Simulation summary

compound & symmetry & case & theory & computed band gap Eg [eV] & experimental value \\
\hline
cubic magnesium stannide & - & - & r²SCAN & 0.20 & band gap = 0.22 eV (300 K, indirect) \\
Pb2GaTaO6 & Fm-3m & no spin & r²SCAN & 3.24 & - \\
cubic perovskite RbMgF3 & Pm-3m & - & DD-r²SCANH with spin-orbit coupling & 13.47 & - \\
B1 strontium selenide & - & +6.75% [001]/[110] shear strain & HSE06@PBE & 2.91 & unstrained SrSe (NaCl type, Fm-3m): optical gap = 3.73 eV (300 K, absorption edge) \\
elpasolite LuLiCs2Cl6 & - & - & r²SCAN+rVV10 & 5.78 & - \\
Fe2Cs6Cl5F7 & P4/mmm, no. 123 & - & r²SCAN+U+rVV10 & 1.62 & - \\
PbTl2Te2 & R-3m, no. 166 & - & HSE & 0.16 & - \\
BaSnS3 & Pnma & - & HSE06+D3 & 1.73 & - \\
defect chalcopyrite mercury gallium selenide & - & - & r²SCAN & 1.40 & band gap = 1.95 eV (defect chalcopyrite, 298 K) \\
Zn4LiAs3 & R-3m, no. 166 & - & GGA-PBE & 0.06 & - \\
layered LiRhO2 & R-3m & -3% biaxial strain in the (0001) plane & LDA & 1.34 & - \\
lithium oxide (Li2O) & Fm-3m, no. 225 & (001) biaxial strain, ε = -2% & GW (G0W0@PBEsol) & 7.44 & unstrained Li2O (Fm-3m): optical gap = 6.6 eV (optical absorption) \\
SbB5As4O20 & I-4, no. 82 & start: r²SCAN & GW (G0W0@r²SCAN) & 7.22 & - \\
Cs2TiF6 & Fm-3m & - & HSE & 7.43 & - \\
rock-salt NaF & Fm-3m & +0.5% biaxial strain in the (001) plane & GW (G0W0@PBE) & 10.51 & unstrained NaF (NaCl structure, Fm-3m): band gap = 11.6 eV \\
TaTlO3 & Pm-3m, no. 221 & - & HSE & 1.47 & - \\